We ran DFT (r2SCAN) on P4O10 (space group I-43m) (no spin) and found that its enthalpy of formation is -2.08 eV per atom. Experiment gives P2O5 (phase not stated) a formation enthalpy of -1506 kJ/mol, or -2.23 eV/atom (298 K).
When SrPdSn3 (space group I4mm) is calculated with hybrid DFT (HSE06), the computed band gap is 0.00 eV.
We ran DFT (r2SCAN) on monoclinic V24MgSr11O72 (space group Pm) and found that its net magnetization is 0.00 μB per atom.
We ran PBEsol+DMFT on a neutral Ti interstitial in ZrTiGe4O12 (space group C2) (36-atom cell) and found that its largest persistent d-electron local moment in the paramagnet is 0.978 μ_B and its largest equal-time local magnetic moment of any d shell is 1.342 μ_B.
When rhombohedral WNiF6 (space group R-3) is calculated with DFT (r2SCAN), the lowest optical-branch frequency at the BZ center (negative for an imaginary mode) is 125.5 cm^-1.
We ran DFT (r2SCAN) on tetragonal PdIrMgSc (space group P4mm) and found that its imaginary part of the dielectric constant due to interband transitions at 0.5 eV is 80, its imaginary part of the dielectric constant due to interband transitions at 0.75 eV is 106, its imaginary part of the dielectric constant due to interband transitions at 1 eV is 48, its imaginary part of the dielectric constant due to interband transitions at 1.25 eV is 37, its imaginary part of the dielectric constant due to interband transitions at 1.5 eV is 34 and its imaginary part of the dielectric constant due to interband transitions at 2 eV is 15.
When hexagonal holmium manganite (space group P6_3cm) is calculated with vdW-DF-cx, the mean atomic volume is 12.1 Å³ per atom. Experiment gives it a volume of 12.43 Å³/atom (diffraction).
When Tb_Th in orthorhombic ThBaBr6 (space group Pmma) is calculated with r²SCAN+rVV10 with HSE06 band edges (remark: further charges may be stable), the ZPL position for electron capture by a center of charge 0 is 3.02 eV, the relaxation energy E_rel (electron capture, initial charge 0) is 1.09 eV, the average phonon energy ⟨ħω⟩ for electron trapping at a defect of charge 0 is 16 meV, the lower bound on the electron–phonon coupling strength (Huang–Rhys S) for electron capture at defect charge 0 is 66.4, the classical barrier for nonradiative electron capture in the 0 charge state is 0.86 eV and the luminescence band maximum for radiative capture of an electron by the defect with charge 0 is 1.93 eV.